First-principles data

NaBiO2 [Cc]
functional: r²SCAN+rVV10
mass per unit volume: 7.23 g cm⁻³
energy above the convex hull of competing phases: 35 meV atom⁻¹
atomization energy per atom: 3.83 eV/atom

Ge2CO2 [I-4m2], -0.5% biaxial strain in the (001) plane
functional: PBE+D3
calculated E_gap: 1.42 eV

wolframite indium orthotantalate [P2/c]
functional: r2SCAN
formation energy per atom: -2.66 eV/atom

BaY2Te4 [Pnma]
functional: r²SCAN+rVV10, with polar phonons by Feynman's polaron
large-polaron mass m_pol (electrons): 0.563 m_e
hole large-polaron effective mass: 0.753 m_e

BaAuAs [P6_3/mmc], on the lattice of BaAuSb
functional: HSE06
calculated E_gap: 0.00 eV

AcBO3 [P2_1/m]
functional: r2SCAN
mass per unit volume: 6.78 g cm⁻³
energy above the convex hull of competing phases: 16 meV atom⁻¹
atomization energy per atom: 7.00 eV/atom

Li4Be2AlGe [P-6m2]
functional: r2SCAN
magnetic moment: 0.00 μ_B/atom

KTh2V3O12 [I4_1/a]
functional: r2SCAN
mass per unit volume: 5.87 g cm⁻³
energy above the convex hull of competing phases: 16 meV atom⁻¹
atomization energy per atom: 6.49 eV/atom

PbSc2Br8 [P2]
functional: rev-vdW-DF2
average volume per atom: 31.9 Å^3/atom

Ba4SrPtTl2 [Fmmm]
functional: PBE
mass per unit volume: 6.24 g cm⁻³
energy above the convex hull of competing phases: 30 meV atom⁻¹
atomization energy per atom: 2.78 eV/atom
DOS at EF: 1.07 per eV per atom

CuPaCl6 [R-3]
functional: PBEsol
remark: without LO-TO splitting
ω_max(Γ): 333 cm-1

CrB-type calcium monosilicide [Cmcm]
functional: PBEsol
lattice parameter a: 4.474 Å
lattice parameter b: 10.65 Å
lattice constant c: 3.863 Å
mass per unit volume: 2.459 g cm⁻³
average nearest-neighbour interatomic distance: 2.740 Å
observed: a = 4.59, b = 10.795, c = 3.91 Å (diffraction, on the paper's own axes), density 2.39 g/cm³

LiMnAs [P4/nmm]
functional: r2SCAN
mass per unit volume: 4.35 g cm⁻³
energy above the convex hull of competing phases: 6 meV atom⁻¹
atomization energy per atom: 3.27 eV/atom
observed: density 4.02 g/cm³ (LiMnP type, measured density)

HfTeO5 [P-1]
functional: r²SCAN+D3
magnetic moment: 0.00 μ_B/atom

Fe2AlVO6 [P1]
functional: r²SCAN+U
average volume per atom: 9.8 Å^3/atom

zirconium cobalt trihydride [Cmcm]
functional: r2SCAN
maximum magnetic moment on an individual atom: 1.17 Bohr magnetons
saturation magnetization: 0.00 T
absolute DOS spin polarization at EF: 0.0 %
energy gain of the FM state over the most stable alternative spin configuration: -58 meV per magnetic atom

H3B7O9 [P1]
functional: PBE
magnetic moment: 0.00 μ_B/atom

platinum dibismuthide [P6_3/mmc]
functional: r2SCAN
formation energy per atom: -0.20 eV/atom

Al3AsSb2 [P3m1]
functional: PET-OMAD-S (machine-learned potential)
remark: without LO-TO splitting
ω_max(Γ): 346 cm-1

kesterite CZGeSe
functional: r2SCAN
CBM effective mass: 0.09 m_e

Li2CuAs [P6_3/mmc]
functional: r2SCAN
mass per unit volume: 4.28 g cm⁻³
energy above the convex hull of competing phases: -23 meV atom⁻¹
atomization energy per atom: 3.07 eV/atom
DOS at EF: 0.08 per eV per atom

Ca3Pt2AuAs3 [P-6m2]
functional: r²SCAN+rVV10
magnetic moment: 0.00 μ_B/atom

HoRh [Pm-3m]
functional: PBE
mass per unit volume: 11.23 g cm⁻³
energy above the convex hull of competing phases: -88 meV atom⁻¹
DOS at EF: 0.46 per eV per atom

YbAlSi [Cmcm]
functional: r2SCAN
r2SCAN square-wire resistivity ρ (w = 8 nm, T = 300 K): 30.3 μΩ cm

SnCuO2 [P4mm]
functional: PBE+D3(BJ)
formation energy per atom: -0.79 eV/atom

hcp Mg [P63/mmc], at 0.5 GPa
functional: MEAM (force field)
lowest ω_opt(Γ) (< 0 if imaginary): 140.7 cm-1

IrCu [P-6m2]
functional: r2SCAN
lowest ω_opt(Γ) (< 0 if imaginary): 102.8 cm-1
ρph(300 K) in the ab plane: 19.27 μΩ cm
ρph(300 K) along c: 37.76 μΩ cm
electron-phonon coupling parameter: 0.552
electron mean free path (EMFP) at room temperature: 3.316 nm

Y2CS [R-3m]
functional: r2SCAN
mass per unit volume: 4.83 g cm⁻³
atomization energy per atom: 6.24 eV/atom

Cs2KLaCl6 [R-3]
functional: r²SCAN0
formation energy per atom: -2.54 eV/atom

ZnO [F-43m], +1% biaxial strain in the (111) plane
functional: LDA
elastic strain energy: 1.826 meV atom⁻¹
mean in-plane stress (negative in compression): 2.529 GPa

TiWC [R3m]
functional: MACE-MPA-0 (machine-learned potential)
lowest ω_opt(Γ) (< 0 if imaginary): 182.9 cm-1

YPt2SnP [P4/nmm]
functional: PBEsol
mass per unit volume: 10.90 g cm⁻³
average nearest-neighbour interatomic distance: 2.631 Å
lattice parameter a: 4.395 Å
lattice constant c: 9.916 Å
average Sn-site bond length (5 nearest neighbors): 2.625 Å